C8H6CrO4 in P-1, triclinic / r2SCAN+rVV10 / average volume per atom: 10.9 Å³ per atom [observed: volume 11.65 Å³/atom (137 K, diffraction)]
Ga2Al2As2O9 in Pbam, orthorhombic, Si substitutional on Al, in the growth that favours it most / r2SCAN with HSE06 band edges (remark: further charges may be stable) / defect formation enthalpy with the Fermi energy at midgap: 1.32 eV
Be2Zn2Se3S in Cm / DFT (r2SCAN) / direction-averaged optical dielectric constant: 5.798 / orientationally averaged refractive index in the long-wavelength limit: 2.408
Na2H2Te in C2/c, monoclinic / hybrid DFT (HSE06) / theoretical VBM–CBM gap: 3.69 eV
Ce3Co2Zn2 in C2/m, monoclinic / DFT (r2SCAN) / average volume per atom: 20.4 Å³ per atom
A15 vanadium-gallium, +3% biaxial strain in the (001) plane / PET-MAD-S 1.6 (machine-learned potential) / lowest q = 0 optical phonon frequency ν_opt (minus sign if imaginary): 97.47 cm^-1
Ti3TaC4 in Pm-3m, cubic / DFT (r2SCAN) / formation energy: -0.96 eV/atom
Gd2ZnTiO6 in P21/c / DFT (r2SCAN) / theoretical density: 7.46 g/cm3 / energy relative to competing phases: 18 meV atom⁻¹ / cohesive energy: 6.35 eV/atom
elemental silicon, interstitial Li atom neighboring a substitutional Zn impurity / hybrid DFT (HSE06) / binding energy Eb for Fermi energy at the valence band edge (positive = bound): 0.46 eV / binding energy Eb for Fermi energy at mid-gap (positive = bound): 1.11 eV / binding energy Eb for Fermi energy at the conduction band edge (positive = bound): 1.16 eV / binding energy Eb for neutral defects (positive = bound): 1.60 eV
barium nickel tantalate in P-3m1, trigonal / r2SCAN with the gap of HSE06, with independent particles / k (film, λ = 248 nm): 0.00 / real part of the film's complex refractive index at 248 nm: 2.35
BaMnRhO6 in P312 / DFT (r2SCAN) / Curie temperature: 303 K
Nb4MoRu3 in Pmmm / DFT (r2SCAN) / CIE 1976 lightness: 83 / a* (CIELAB colour): -1 / b* (CIELAB color): 1 / chroma (C*ab): 1
Bi2ScRhO6 in P2_1/c, monoclinic / DFT (r2SCAN) / unsigned quadrupole coupling constant (QCC) of Sc: 5.14 MHz / highest Sc NQR frequency: 0.998 MHz / electric field gradient Vzz at Rh: 1.37 ×10²¹ V/m² / electric field gradient asymmetry η at the rhodium nucleus: 0.44
CuTa2Te4 in Pm, monoclinic / vdW-DF3-opt2 / formation energy: -0.27 eV/atom
ScZrMoO6 in P42nm / r2SCAN+U / highest phonon frequency ω_max: 805 cm^-1 / average phonon frequency: 362 cm^-1 / equivalent Debye temperature for the first phonon frequency moment: 694 K / max. phononic bandgap width: 69 cm^-1 / zero-point energy (ZPE): 67.2 meV atom⁻¹ / mass-specific isochoric heat capacity at 298 K: 0.523 J/g·K
TiCrP in P-62m / DFT (r2SCAN) (remark: metallic, and in good metals electrons carry most of the heat) / Pugh's ratio B/G: 1.56 / longitudinal wave velocity: 8.20 km s⁻¹ / shear sound velocity: 4.82 km s⁻¹ / mean sound velocity vm: 5.34 km s⁻¹ / Debye temperature (ΘD): 682 K / minimum lattice thermal conductivity κ_min: 1.8 W/m·K
Fm-3m CoO(100)/F-43m CdSe(100) interface / r2SCAN+rVV10 / work per unit area to separate the interface into two free surfaces: 0.85 J/m² / shortest interatomic distance across the interface: 2.28 angstrom / interface dipole barrier: -0.35 eV
TiFeGe in I4/mmm, tetragonal / DFT (r2SCAN) / magnetic moment on the titanium atom: -0.08 μB / magnetic moment on the iron atom: 2.74 μB
Br2Cl in Cmcm / r2SCAN+rVV10 / formation energy: 0.03 eV/atom
BaAu4SnSb2 in P4/mmm, tetragonal / r2SCAN+rVV10 / formation energy: -0.38 eV/atom
Zr4GaGe in I422, tetragonal / DFT (r2SCAN) / electric field gradient Vzz at Zr: 6.06 ×10²¹ V/m² / electric field gradient asymmetry η at the zirconium nucleus: 0.52 / unsigned quadrupole coupling constant (QCC) of Zr: 25.8 MHz / highest Zr NQR frequency: 7.38 MHz / electric field gradient Vzz at Ga: 9.83 ×10²¹ V/m² / electric field gradient asymmetry η at the gallium nucleus: 0.00
VCu2Zn3 in P4/mmm, tetragonal / DFT (r2SCAN) / G: 61.3 GPa / Young's modulus of elasticity: 159 GPa / Poisson's coefficient ν: 0.29 / theoretical density: 8.01 g/cm3 / bulk modulus: 128 GPa / universal elastic anisotropy index: 1.7
L12 CrPt3 / DFT (r2SCAN) / net magnetization: 0.75 μB/atom [observed: saturation moment per atom 0.545 μB (Cu3Au type, 0 K, ordered state)]
MoCl3 in P-31c, at 600 K / r2SCAN+U+rVV10 / phonon thermal conductivity along the a axis: 2.3 W/m·K / lattice thermal conductivity along the b axis: 2.3 W/m·K / κ_lat (c axis): 0.45 W/m·K
HfTi2C in R-3m / DFT (r2SCAN) / Hf 5d projected DOS at the Fermi level (states/eV per Hf atom): 0.97 / Ti 3d projected DOS at the Fermi level (states/eV per Ti atom): 0.75 / C 2p projected DOS at the Fermi level (states/eV per C atom): 0.080
ordered Ag3In0.5Ga0.5 in R-3, rhombohedral / DFT (r2SCAN) / formation energy: 0.02 eV/atom
Nd3Ga3Ge2O10S3 in P-62c, hexagonal / vdW-DF2 / average volume per atom: 16.6 Å³ per atom
C18H32Cl2N2O4 in P-1, triclinic / r2SCAN+rVV10 / average volume per atom: 8.5 Å³ per atom
Nb4Rh5Bi5 in I-4, tetragonal / DFT (r2SCAN) / electron effective mass mn* (density of states): 1.6 m_e / effective density of states in the conduction band at 300 K: 5.2e+19 cm^-3 / energy separation between the two lowest conduction bands: 0.16 eV / hole effective mass mh*: 1.4 m_e / valence band DOS mass: 3.9 m_e / NV (300 K): 1.9e+20 cm^-3
GeHfO3 in R3m, rhombohedral, (11-20) slab, 11.5 Å film / WC / surface ionisation energy: 5.56 eV
CoIr2 in P6_3/mmc, hexagonal, (10-10) slab / DFT (r2SCAN) / work function φ: 5.23 eV
Ta9W in P4/mmm, tetragonal / DFT (r2SCAN) / formation energy: -0.02 eV/atom